When Er₃O₂F₅ in Pnma is calculated with DFT (r2SCAN), the vibrational entropy at 50 K is 17 J/(mol K), the vibrational entropy at 100 K is 63 J/(mol K), the vibrational entropy at 200 K is 158 J/(mol K), the vibrational entropy at 298 K is 236 J/(mol K), the vibrational entropy at 600 K is 393 J/(mol K) and the vibrational entropy at 1000 K is 517 J/(mol K). When the (001) surface of VNiGe in Pnma (3.5 Å film) is calculated with PBEsol+DMFT, the electronic heat capacity coefficient is 10.617 mJ/(mol K²). We ran DFT (r2SCAN) on Li₇TaO₆ in R3 and found that its isochoric heat capacity CV at T = 50 K is 18 J/(mol K), its isochoric heat capacity CV at T = 100 K is 69 J/(mol K), its isochoric heat capacity CV at T = 200 K is 181 J/(mol K), its isochoric heat capacity CV at T = 298 K is 249 J/(mol K), its isochoric heat capacity CV at T = 600 K is 318 J/(mol K) and its isochoric heat capacity CV at T = 1000 K is 337 J/(mol K). We ran DFT (r2SCAN) on SrMgNiH₄ in P2₁3 and found that its isochoric heat capacity CV at T = 50 K is 22.4 J/(mol K), its isochoric heat capacity CV at T = 100 K is 48.3 J/(mol K), its isochoric heat capacity CV at T = 200 K is 79.8 J/(mol K), its isochoric heat capacity CV at T = 298 K is 101.5 J/(mol K), its isochoric heat capacity CV at T = 600 K is 138.6 J/(mol K) and its isochoric heat capacity CV at T = 1000 K is 158.2 J/(mol K). We ran DFT (r2SCAN) on Zr₄ZnO₂ in Cmcm and found that its distance to the convex hull is 83 meV/atom, its E_coh is 5.97 eV atom⁻¹, its electronic DOS g(EF) is 0.40 per eV per atom, its bare electronic specific heat coefficient γ is 6.58 mJ/(mol K²) and its volumetric mass density is 7.10 g/cm3. When a slab model of the (010) surface of ReFeP (slab thickness of about 8 Å) is calculated with PBEsol+DMFT, the electronic heat capacity coefficient is 18.366 mJ/(mol K²). We ran PBEsol+DMFT on CaNiN in P4/mmm (uniaxially strained by -1.6% along [001]) and found that its electronic heat capacity coefficient is 4.458 mJ/(mol K²). When amorphous HfO₂-SiO₂-SrO (molar ratio 57:35:8) is calculated with r2SCAN+rVV10 (remark: a learned potential made the glass), the vibrational contribution to the entropy at 300 K is 2.24 k_B per atom and the vibrational zero-point energy is 79.5 meV/atom. When RhSn in P6₃/mmc is calculated with PBEsol+DMFT, the electronic heat capacity coefficient is 1.660 mJ/(mol K²). We ran PBEsol with the coupling to phonons on Nb₃Mo in Fm3̄m and found that its Sommerfeld coefficient is 16.50 mJ/(mol K²). In experiments on Nb0.75Mo0.25 (alloy, bcc, Im-3m), the Sommerfeld coefficient is 4.52 mJ/(mol K²). When amorphous Ge15Sb13Te72 is calculated with r2SCAN+rVV10 (remark: a learned potential made the glass), the vibrational contribution to the entropy at 300 K is 5.95 k_B per atom and the vibrational zero-point energy is 18.0 meV/atom. We ran DFT (r2SCAN) on Nb₄CrSi₃ in I4/mcm and found that its isochoric heat capacity CV at T = 50 K is 23.2 J/(mol K), its isochoric heat capacity CV at T = 100 K is 86.4 J/(mol K), its isochoric heat capacity CV at T = 200 K is 152.8 J/(mol K), its isochoric heat capacity CV at T = 298 K is 175.2 J/(mol K), its isochoric heat capacity CV at T = 600 K is 192.8 J/(mol K) and its isochoric heat capacity CV at T = 1000 K is 196.8 J/(mol K). We ran DFT (r2SCAN) on Mg₃ScS₄ in Cmmm and found that its distance to the convex hull is 84 meV/atom, its E_coh is 4.33 eV atom⁻¹, its electronic DOS g(EF) is 0.21 per eV per atom, its bare electronic specific heat coefficient γ is 4.00 mJ/(mol K²) and its volumetric mass density is 2.87 g/cm3. We ran DFT (r2SCAN) on ScAlO₃ in R3c and found that its coefficient of linear expansion at 300 K averaged over the three principal axes is 5.231 10⁻⁶/K, its heat-capacity-weighted average of the mode Grüneisen parameters at 300 K is 0.986, its CP(T = 300 K) is 87.60 J/(mol K) and its entropy at 298.15 K is 66.25 J/(mol K). Measurements on ScAlO3 (Pnma) find a linear thermal expansion coefficient of 9 10⁻⁶/K (283 to 1373 K, high-temperature X-ray powder diffraction). We ran DFT (r2SCAN) on YScMg4 in Immm and found that its distance to the convex hull is 45 meV/atom, its E_coh is 2.53 eV atom⁻¹, its electronic DOS g(EF) is 0.78 per eV per atom, its bare electronic specific heat coefficient γ is 11.04 mJ/(mol K²) and its volumetric mass density is 2.57 g/cm3. When Ba₂CuO₃ in Immm is calculated with PBEsol+DMFT, the electronic heat capacity coefficient is 1.992 mJ/(mol K²). When BaAg₂P₄ in Fddd is calculated with DFT (r2SCAN), the distance to the convex hull is 34 meV/atom, the E_coh is 3.51 eV atom⁻¹, the electronic DOS g(EF) is 0.08 per eV per atom, the bare electronic specific heat coefficient γ is 1.33 mJ/(mol K²) and the volumetric mass density is 5.17 g/cm3. When Ti3InN in Cmcm is calculated with DFT (r2SCAN), the isochoric heat capacity CV at T = 50 K is 17.5 J/(mol K), the isochoric heat capacity CV at T = 100 K is 52.5 J/(mol K), the isochoric heat capacity CV at T = 200 K is 90.0 J/(mol K), the isochoric heat capacity CV at T = 298 K is 105.5 J/(mol K), the isochoric heat capacity CV at T = 600 K is 119.0 J/(mol K) and the isochoric heat capacity CV at T = 1000 K is 122.5 J/(mol K). We ran r2SCAN+U on Tm2V2O7 in Fd-3m and found that its vibrational entropy at 50 K is 23 J/(mol K), its vibrational entropy at 100 K is 68 J/(mol K), its vibrational entropy at 200 K is 161 J/(mol K), its vibrational entropy at 298 K is 238 J/(mol K), its vibrational entropy at 600 K is 405 J/(mol K) and its vibrational entropy at 1000 K is 539 J/(mol K). When MgSnAsP in Cc is calculated with r2SCAN+rVV10, the vibrational entropy at 50 K is 15.6 J/(mol K), the vibrational entropy at 100 K is 42.4 J/(mol K), the vibrational entropy at 200 K is 90.0 J/(mol K), the vibrational entropy at 298 K is 124.4 J/(mol K), the vibrational entropy at 600 K is 190.4 J/(mol K) and the vibrational entropy at 1000 K is 240.8 J/(mol K). When MnCo₂NiN in P4/mmm is calculated with DFT (r2SCAN), the distance to the convex hull is 135 meV/atom, the E_coh is 4.54 eV atom⁻¹, the electronic DOS g(EF) is 0.57 per eV per atom, the bare electronic specific heat coefficient γ is 6.65 mJ/(mol K²) and the volumetric mass density is 7.68 g/cm3. When PdZnInGa in Cm is calculated with DFT (r2SCAN), the distance to the convex hull is 96 meV/atom, the E_coh is 2.98 eV atom⁻¹, the electronic DOS g(EF) is 0.25 per eV per atom, the bare electronic specific heat coefficient γ is 2.36 mJ/(mol K²) and the volumetric mass density is 8.34 g/cm3. We ran r2SCAN, harmonic on LiCuGe in P-6m2 and found that its edge wavenumber ratio ν_high/ν_low for the first gap in the r2SCAN lattice vibration spectrum (1 in the absence of a gap) is 1.16, its vibrational zero-point energy at the r²SCAN level is 36.7 meV/atom and its vibrational entropy S_vib at 298 K (r2SCAN) is 95.7 J/(mol K). When LaNbGa in P4/nmm is calculated with DFT (r2SCAN), the distance to the convex hull is 109 meV/atom, the E_coh is 4.75 eV atom⁻¹, the electronic DOS g(EF) is 0.56 per eV per atom, the bare electronic specific heat coefficient γ is 3.96 mJ/(mol K²) and the volumetric mass density is 6.74 g/cm3. We ran r2SCAN+U on RbW₃Cl₉ in P3̄ and found that its isochoric heat capacity CV at T = 50 K is 110 J/(mol K), its isochoric heat capacity CV at T = 100 K is 199 J/(mol K), its isochoric heat capacity CV at T = 200 K is 277 J/(mol K), its isochoric heat capacity CV at T = 298 K is 300 J/(mol K), its isochoric heat capacity CV at T = 600 K is 318 J/(mol K) and its isochoric heat capacity CV at T = 1000 K is 322 J/(mol K). When TaNbW₁₄ in Cmmm is calculated with DFT (r2SCAN), the distance to the convex hull is 3 meV/atom, the E_coh is 7.91 eV atom⁻¹, the electronic DOS g(EF) is 0.35 per eV per atom, the bare electronic specific heat coefficient γ is 13.3 mJ/(mol K²), the volumetric mass density is 18.34 g/cm3 and the SOC-corrected formation energy is -0.043 eV atom⁻¹. We ran r2SCAN+U+rVV10 on Mn2I5Cl in Pm and found that its distance to the convex hull is 156 meV/atom, its electronic DOS g(EF) is 0.26 per eV per atom, its bare electronic specific heat coefficient γ is 4.88 mJ/(mol K²), its volumetric mass density is 4.76 g/cm3 and its SOC-corrected formation energy is -0.626 eV atom⁻¹. We ran DFT (r2SCAN) on Sc₄RuGa₁₂ in Im3̄m and found that its distance to the convex hull is 19 meV/atom, its E_coh is 3.85 eV atom⁻¹, its electronic DOS g(EF) is 0.41 per eV per atom, its bare electronic specific heat coefficient γ is 16.5 mJ/(mol K²) and its volumetric mass density is 6.45 g/cm3. When CuZn₂AlTe₄ in I4̄2m is calculated with r2SCAN+rVV10, harmonic, at constant volume, the constant-volume heat capacity at 298 K (r2SCAN, harmonic approximation) is 189.6 J/(mol K). When La₂PdSi in Amm2 (cell parameters taken from La₂CuSi) is calculated with PBEsol+DMFT, the electronic heat capacity coefficient is 9.496 mJ/(mol K²). When Fe2O2(TeO3) in P21/c is calculated with r2SCAN+U, the vibrational entropy at 50 K is 8.8 J/(mol K), the vibrational entropy at 100 K is 35.2 J/(mol K), the vibrational entropy at 200 K is 99.2 J/(mol K), the vibrational entropy at 298 K is 154.4 J/(mol K), the vibrational entropy at 600 K is 275.2 J/(mol K) and the vibrational entropy at 1000 K is 372.8 J/(mol K). We ran PBEsol+DMFT on Co4CuSe8 in F-43m (+1.2% uniaxial strain along [001]) and found that its electronic heat capacity coefficient is 24.65 mJ/(mol K²).